pyrite-type manganese ditelluride (MnTe2) (space group Pa-3, cubic) | r²SCAN+rVV10 | constant-volume heat capacity (Cv, 50 K) 35.7 J/(mol K) | constant-volume heat capacity (Cv, 100 K) 59.7 J/(mol K) | constant-volume heat capacity (Cv, 200 K) 70.5 J/(mol K) | constant-volume heat capacity (Cv, 298 K) 72.9 J/(mol K) | constant-volume heat capacity (Cv, 600 K) 74.4 J/(mol K) | constant-volume heat capacity (Cv, 1000 K) 74.7 J/(mol K) [experiment: heat capacity 18.618 cal/(mol K) (298 K)]
Zn3Sb2 (space group C2/m) | r²SCAN+rVV10 | constant-volume heat capacity (Cv, 50 K) 58.5 J/(mol K) | constant-volume heat capacity (Cv, 100 K) 94.5 J/(mol K) | constant-volume heat capacity (Cv, 200 K) 115.0 J/(mol K) | constant-volume heat capacity (Cv, 298 K) 120.0 J/(mol K) | constant-volume heat capacity (Cv, 600 K) 123.5 J/(mol K) | constant-volume heat capacity (Cv, 1000 K) 124.5 J/(mol K)
cubic Ba2MgIrO6 (space group Fm-3m, cubic) | r2SCAN | constant-volume heat capacity (Cv, 50 K) 37 J/(mol K) | constant-volume heat capacity (Cv, 100 K) 92 J/(mol K) | constant-volume heat capacity (Cv, 200 K) 165 J/(mol K) | constant-volume heat capacity (Cv, 298 K) 200 J/(mol K) | constant-volume heat capacity (Cv, 600 K) 235 J/(mol K) | constant-volume heat capacity (Cv, 1000 K) 244 J/(mol K)
NaMg(SO4)F (space group C2/c) | r2SCAN | constant-volume heat capacity (Cv, 50 K) 23.2 J/(mol K) | constant-volume heat capacity (Cv, 100 K) 62.4 J/(mol K) | constant-volume heat capacity (Cv, 200 K) 110.4 J/(mol K) | constant-volume heat capacity (Cv, 298 K) 137.6 J/(mol K) | constant-volume heat capacity (Cv, 600 K) 175.2 J/(mol K) | constant-volume heat capacity (Cv, 1000 K) 189.6 J/(mol K)
Ba3Er2Cu2PtO10 (space group C2/m) | r2SCAN | constant-volume heat capacity (Cv, 50 K) 83 J/(mol K) | constant-volume heat capacity (Cv, 100 K) 189 J/(mol K) | constant-volume heat capacity (Cv, 200 K) 313 J/(mol K) | constant-volume heat capacity (Cv, 298 K) 373 J/(mol K) | constant-volume heat capacity (Cv, 600 K) 427 J/(mol K) | constant-volume heat capacity (Cv, 1000 K) 441 J/(mol K)
orthorhombic SrNiIn4 (space group Cmcm, orthorhombic) | r2SCAN | constant-volume heat capacity (Cv, 50 K) 75.6 J/(mol K) | constant-volume heat capacity (Cv, 100 K) 120.6 J/(mol K) | constant-volume heat capacity (Cv, 200 K) 141.0 J/(mol K) | constant-volume heat capacity (Cv, 298 K) 145.8 J/(mol K) | constant-volume heat capacity (Cv, 600 K) 148.8 J/(mol K) | constant-volume heat capacity (Cv, 1000 K) 149.4 J/(mol K)
tetragonal ordered CdSe0.5S0.5 (space group I-42d, tetragonal) | r²SCAN+rVV10 | constant-volume heat capacity (Cv, 50 K) 19.8 J/(mol K) | constant-volume heat capacity (Cv, 100 K) 33.6 J/(mol K) | constant-volume heat capacity (Cv, 200 K) 44.2 J/(mol K) | constant-volume heat capacity (Cv, 298 K) 47.2 J/(mol K) | constant-volume heat capacity (Cv, 600 K) 49.2 J/(mol K) | constant-volume heat capacity (Cv, 1000 K) 49.6 J/(mol K)
cubic ZrRu3C (space group Pm-3m, cubic) | r2SCAN | constant-volume heat capacity (Cv, 50 K) 20.5 J/(mol K) | constant-volume heat capacity (Cv, 100 K) 62.0 J/(mol K) | constant-volume heat capacity (Cv, 200 K) 94.0 J/(mol K) | constant-volume heat capacity (Cv, 298 K) 106.5 J/(mol K) | constant-volume heat capacity (Cv, 600 K) 119.0 J/(mol K) | constant-volume heat capacity (Cv, 1000 K) 122.5 J/(mol K)
ScAlN2 (space group Pmc21) | r2SCAN | constant-volume heat capacity (Cv, 50 K) 4.4 J/(mol K) | constant-volume heat capacity (Cv, 100 K) 18.4 J/(mol K) | constant-volume heat capacity (Cv, 200 K) 48.0 J/(mol K) | constant-volume heat capacity (Cv, 298 K) 67.6 J/(mol K) | constant-volume heat capacity (Cv, 600 K) 89.6 J/(mol K) | constant-volume heat capacity (Cv, 1000 K) 96.0 J/(mol K)
rhombohedral CuFeF6 (space group R-3, rhombohedral) | r²SCAN+U | constant-volume heat capacity (Cv, 50 K) 22.4 J/(mol K) | constant-volume heat capacity (Cv, 100 K) 72.0 J/(mol K) | constant-volume heat capacity (Cv, 200 K) 136.0 J/(mol K) | constant-volume heat capacity (Cv, 298 K) 164.0 J/(mol K) | constant-volume heat capacity (Cv, 600 K) 189.6 J/(mol K) | constant-volume heat capacity (Cv, 1000 K) 196.0 J/(mol K)
trigonal Cu2ScInO4 (space group P-3m1, trigonal) | r2SCAN | constant-volume heat capacity (Cv, 50 K) 35.2 J/(mol K) | constant-volume heat capacity (Cv, 100 K) 73.6 J/(mol K) | constant-volume heat capacity (Cv, 200 K) 128.8 J/(mol K) | constant-volume heat capacity (Cv, 298 K) 158.4 J/(mol K) | constant-volume heat capacity (Cv, 600 K) 187.2 J/(mol K) | constant-volume heat capacity (Cv, 1000 K) 195.2 J/(mol K)
tetragonal BaAlGeF (space group P4/nmm, tetragonal) | r2SCAN | constant-volume heat capacity (Cv, 50 K) 27.2 J/(mol K) | constant-volume heat capacity (Cv, 100 K) 59.6 J/(mol K) | constant-volume heat capacity (Cv, 200 K) 85.6 J/(mol K) | constant-volume heat capacity (Cv, 298 K) 92.8 J/(mol K) | constant-volume heat capacity (Cv, 600 K) 98.0 J/(mol K) | constant-volume heat capacity (Cv, 1000 K) 99.2 J/(mol K)
tetragonal CuNiFeF6 (space group P4_2nm, tetragonal) | r²SCAN+U | constant-volume heat capacity (Cv, 50 K) 32.4 J/(mol K) | constant-volume heat capacity (Cv, 100 K) 93.6 J/(mol K) | constant-volume heat capacity (Cv, 200 K) 165.6 J/(mol K) | constant-volume heat capacity (Cv, 298 K) 193.5 J/(mol K) | constant-volume heat capacity (Cv, 600 K) 216.0 J/(mol K) | constant-volume heat capacity (Cv, 1000 K) 221.4 J/(mol K)
monoclinic Nd4Cu2O7 (space group C2/m, monoclinic) | r2SCAN | constant-volume heat capacity (Cv, 50 K) 64 J/(mol K) | constant-volume heat capacity (Cv, 100 K) 143 J/(mol K) | constant-volume heat capacity (Cv, 200 K) 233 J/(mol K) | constant-volume heat capacity (Cv, 298 K) 273 J/(mol K) | constant-volume heat capacity (Cv, 600 K) 309 J/(mol K) | constant-volume heat capacity (Cv, 1000 K) 318 J/(mol K)
Hf2Mn (space group Fd-3m) | r2SCAN | constant-volume heat capacity (Cv, 50 K) 28.8 J/(mol K) | constant-volume heat capacity (Cv, 100 K) 54.9 J/(mol K) | constant-volume heat capacity (Cv, 200 K) 68.7 J/(mol K) | constant-volume heat capacity (Cv, 298 K) 72.0 J/(mol K) | constant-volume heat capacity (Cv, 600 K) 74.1 J/(mol K) | constant-volume heat capacity (Cv, 1000 K) 74.7 J/(mol K)
Cu2ZnSnTe2Se2 (space group C2) | r²SCAN+rVV10 | constant-volume heat capacity (Cv, 50 K) 80.0 J/(mol K) | constant-volume heat capacity (Cv, 100 K) 144.8 J/(mol K) | constant-volume heat capacity (Cv, 200 K) 182.4 J/(mol K) | constant-volume heat capacity (Cv, 298 K) 192.0 J/(mol K) | constant-volume heat capacity (Cv, 600 K) 197.6 J/(mol K) | constant-volume heat capacity (Cv, 1000 K) 199.2 J/(mol K)
rhombohedral ordered Ba0.5Sr0.5F (space group R-3m, rhombohedral) | r2SCAN | constant-volume heat capacity (Cv, 50 K) 18.2 J/(mol K) | constant-volume heat capacity (Cv, 100 K) 34.4 J/(mol K) | constant-volume heat capacity (Cv, 200 K) 44.8 J/(mol K) | constant-volume heat capacity (Cv, 298 K) 47.4 J/(mol K) | constant-volume heat capacity (Cv, 600 K) 49.2 J/(mol K) | constant-volume heat capacity (Cv, 1000 K) 49.6 J/(mol K)
CaAl2Si2-type BaCd2As2 (space group P-3m1, trigonal) | r²SCAN+rVV10 | constant-volume heat capacity (Cv, 50 K) 59.5 J/(mol K) | constant-volume heat capacity (Cv, 100 K) 98.5 J/(mol K) | constant-volume heat capacity (Cv, 200 K) 117.0 J/(mol K) | constant-volume heat capacity (Cv, 298 K) 121.0 J/(mol K) | constant-volume heat capacity (Cv, 600 K) 124.0 J/(mol K) | constant-volume heat capacity (Cv, 1000 K) 124.5 J/(mol K)
orthorhombic Cs2RuO4 (cesium ruthenate) (space group Pnma, orthorhombic) | r2SCAN | constant-volume heat capacity (Cv, 50 K) 73.5 J/(mol K) | constant-volume heat capacity (Cv, 100 K) 107.8 J/(mol K) | constant-volume heat capacity (Cv, 200 K) 133.7 J/(mol K) | constant-volume heat capacity (Cv, 298 K) 147.0 J/(mol K) | constant-volume heat capacity (Cv, 600 K) 164.5 J/(mol K) | constant-volume heat capacity (Cv, 1000 K) 170.8 J/(mol K)
Cd4Te3Se (space group Pmm2) | r²SCAN+rVV10 | constant-volume heat capacity (Cv, 50 K) 101.6 J/(mol K) | constant-volume heat capacity (Cv, 100 K) 160.0 J/(mol K) | constant-volume heat capacity (Cv, 200 K) 188.0 J/(mol K) | constant-volume heat capacity (Cv, 298 K) 194.4 J/(mol K) | constant-volume heat capacity (Cv, 600 K) 198.4 J/(mol K) | constant-volume heat capacity (Cv, 1000 K) 199.2 J/(mol K)
orthorhombic Zn3CrN4 (space group Pmn2_1, orthorhombic) | r2SCAN | constant-volume heat capacity (Cv, 50 K) 23.2 J/(mol K) | constant-volume heat capacity (Cv, 100 K) 62.4 J/(mol K) | constant-volume heat capacity (Cv, 200 K) 115.2 J/(mol K) | constant-volume heat capacity (Cv, 298 K) 146.4 J/(mol K) | constant-volume heat capacity (Cv, 600 K) 182.4 J/(mol K) | constant-volume heat capacity (Cv, 1000 K) 192.8 J/(mol K)
tetragonal Zr3Cu (space group P4/mmm, tetragonal) | r2SCAN | constant-volume heat capacity (Cv, 50 K) 38.0 J/(mol K) | constant-volume heat capacity (Cv, 100 K) 73.6 J/(mol K) | constant-volume heat capacity (Cv, 200 K) 92.0 J/(mol K) | constant-volume heat capacity (Cv, 298 K) 96.0 J/(mol K) | constant-volume heat capacity (Cv, 600 K) 98.8 J/(mol K) | constant-volume heat capacity (Cv, 1000 K) 99.6 J/(mol K)
Rb2LiLa(BO3)2 (space group P21/c) | r2SCAN | constant-volume heat capacity (Cv, 50 K) 60 J/(mol K) | constant-volume heat capacity (Cv, 100 K) 119 J/(mol K) | constant-volume heat capacity (Cv, 200 K) 176 J/(mol K) | constant-volume heat capacity (Cv, 298 K) 211 J/(mol K) | constant-volume heat capacity (Cv, 600 K) 263 J/(mol K) | constant-volume heat capacity (Cv, 1000 K) 283 J/(mol K)
monoclinic Ga2Te3 (gallium(III) telluride) (space group Cc, monoclinic) | r²SCAN+rVV10 | constant-volume heat capacity (Cv, 50 K) 56.0 J/(mol K) | constant-volume heat capacity (Cv, 100 K) 93.0 J/(mol K) | constant-volume heat capacity (Cv, 200 K) 114.5 J/(mol K) | constant-volume heat capacity (Cv, 298 K) 120.0 J/(mol K) | constant-volume heat capacity (Cv, 600 K) 123.5 J/(mol K) | constant-volume heat capacity (Cv, 1000 K) 124.5 J/(mol K) [experiment: Ga2Te3 (cubic zinc blende with disordered cation vacancies, F-43m): heat capacity 125.1 J/(mol K) (powder, 298 K, Tian-Calvet and relaxation calorimetry)]